Calculated properties

C$_{8}$H$_{7}$BrO$_{2}$ (P$\bar{1}$, no. 2), ε$_{biax}$ = +2% in the (001) plane
functional: rVV10
strain energy E$_{s}$: 0.356 meV per atom
mean in-plane normal stress in the tension-positive convention: 0.330 GPa

arsenic oxychloride (P2$_{1}$/c, no. 14)
functional: r2SCAN+rVV10
energy offset between the first and second valence bands: 0.61 eV

Mn$_{2}$Al$_{4}$GaGe (P$\bar{6}$m2, no. 187), superlattice, 1/1 stacking
functional: PBEsol
formation energy: -0.17 eV per atom

cadmium tetraphosphide (P2$_{1}$/c, no. 14), holes
functional: r2SCAN + SOC
remark: The undoped crystal's own electrons and holes change the coefficient by 10 μV/K or more up to 10¹⁹ per cm³ at 900 K, and the second set's often at heavier doping and lower temperature too. Those values hang on the gap, and on giving electrons and holes the same relaxation time. r2SCAN usually makes a gap too narrow. HSE06 gives these bands a gap of 1.03 eV
thermoelectric power at 300 K and a carrier density of 1e+18 cm⁻³: 342 uV/K
thermoelectric power at 300 K and a carrier density of 1e+19 cm⁻³: 164 uV/K
thermoelectric power at 300 K and a carrier density of 1e+20 cm⁻³: 95 uV/K
thermoelectric power at 300 K and a carrier density of 1e+21 cm⁻³: 37 uV/K

La$_{2}$RhCuAs$_{2}$O$_{2}$ (P$\bar{4}$m2, no. 115)
functional: r²SCAN
incompressibility: 92 GPa

lanthanum fluoride (P$\bar{3}$m1, no. 164)
functional: r²SCAN
elastic shear modulus: 29 GPa
Young's modulus: 75 GPa
observed: LaF3 (P-3c1): shear modulus 46 GPa, Young's modulus 120 GPa

Cu$_{2}$MoO$_{5}$ (C2/m, no. 12)
functional: r2SCAN+U
incompressibility: 107 GPa

NaBa$_{2}$NpO$_{6}$ (Fm$\bar{3}$m, no. 225)
functional: HSE06
calculated energy band gap: 3.15 eV

Li$_{2}$Al$_{4}$NbVN$_{8}$(10$\bar{1}$) (P2$_{1}$, no. 4)
functional: r²SCAN
E$_{surf}$: 1.79 J/m2

4H-silicon carbide, pair made of a S-for-C substitution and a H interstitial
functional: r²SCAN
remark: S_C–H_i(+3) is lower with its parts further apart
metastable triple donor level (+3/+2) above E$_{v}$: 0.81 eV

CdZnSn$_{2}$O$_{6}$ (R3, no. 146)
functional: BEEF-vdW
formation energy: -1.50 eV per atom

C$_{4}$H$_{14}$CuK$_{2}$N$_{6}$O$_{8}$ (P2$_{1}$/c, no. 14)
functional: r2SCAN+rVV10
magnetic moment: 0.03 Bohr magnetons per atom

C$_{12}$H$_{10}$O$_{4}$S$_{2}$ (P$\bar{1}$, no. 2)
functional: r2SCAN+rVV10
energy offset between the first and second valence bands: 1.17 eV

α-zirconium
functional: r²SCAN
volume per atom: 23.5 A^3/atom
observed: volume 23.28 Å³/atom (diffraction)

Sc$_{5}$Ga$_{2}$Te (I4/mcm, no. 140)
functional: r²SCAN
volume per atom: 21.5 A^3/atom

Li4GdBiO6 (C2)
functional: HSE06
calculated energy band gap: 3.27 eV

GeWO$_{4}$ (C2/m, no. 12), start: r²SCAN
functional: G0W0@r2SCAN
minimum direct gap from r²SCAN-based G₀W₀: 1.70 eV
offset of the smallest direct gap above the band gap in G0W0 starting from r2SCAN: 0.51 eV

CuAl$_{6}$(PO$_{4}$)$_{4}$(OH)$_{8}$·4H$_{2}$O (P$\bar{1}$, no. 2)
functional: r2SCAN+U
energy above the convex hull: 0.0 meV per atom
density ρ: 2.95 g/cm³
observed: density 2.84 g/cm³ (turquoise, single crystal)

Sr$_{3}$NF$_{3}$ (Pm$\bar{3}$m, no. 221)
functional: r2SCAN+D3(BJ)
volume per atom: 19.3 A^3/atom

BaMn(AsO$_{4}$)$_{2}$ (C2/m, no. 12), for T = 600 K
functional: r2SCAN+U
median heat-carrier MFP: 1.1 nm
median v$_{g}$ (heat carriers): 2.3 km/s
τ$_{median}$ of heat-conducting phonons: 0.52 ps

Ca$_{2}$In$_{2}$O$_{5}$ (Ima2, no. 46)
functional: r²SCAN
remark: signs depend on the cell's orientation
ionic part of the EO coefficient r$_{33}$: -2.15 pm/V
ionic part of the EO coefficient r$_{51}$: 0.93 pm/V
ionic part of the EO coefficient r$_{13}$: 0.45 pm/V
ionic part of the EO coefficient r$_{42}$: 0.42 pm/V
ionic part of the EO coefficient r$_{23}$: 0.16 pm/V

La3ScAl2O9 (P-3m1)
functional: r²SCAN
remark: has imaginary modes
electronic contribution to the dielectric constant: 4.70
refractive index n: 2.17
Δn: 0.004
sub-bandgap reflectance: 0.136
electronic polarizability α$_{e}$: 22.9 Å³ per formula unit
max. polar LO freq.: 798 cm-1

calcium ferrite-type MgAl2O4 (Pnma)
functional: r²SCAN
orientation-averaged linear expansion coefficient α(300 K): 8.8 ppm/°C
linear thermal expansivity α averaged over the range 300–1000 K: 10.9 ppm/°C
full-QHA average linear expansion coefficient α at 300 K: 9.2 ppm/°C
thermodynamic Gruneisen parameter (300 K): 1.68
(∂P/∂T)_V at 300 K: 5.5 MPa/K
relative volume increase due to zero-point motion: 1.03 % of volume
observed: MgAl2O4 (spinel, Fd-3m): linear thermal expansion coefficient 7.45 10⁻⁶/K (single crystal, 298 to 1073 K), Grüneisen parameter 1.407 (single crystal, 298 K, thermodynamic, with Hill average bulk modulus)

wurtzite boron phosphide
functional: r²SCAN
orientation-averaged linear CTE (1000 K): 5.9 ppm/°C
orientation-averaged linear CTE (1300 K): 6.0 ppm/°C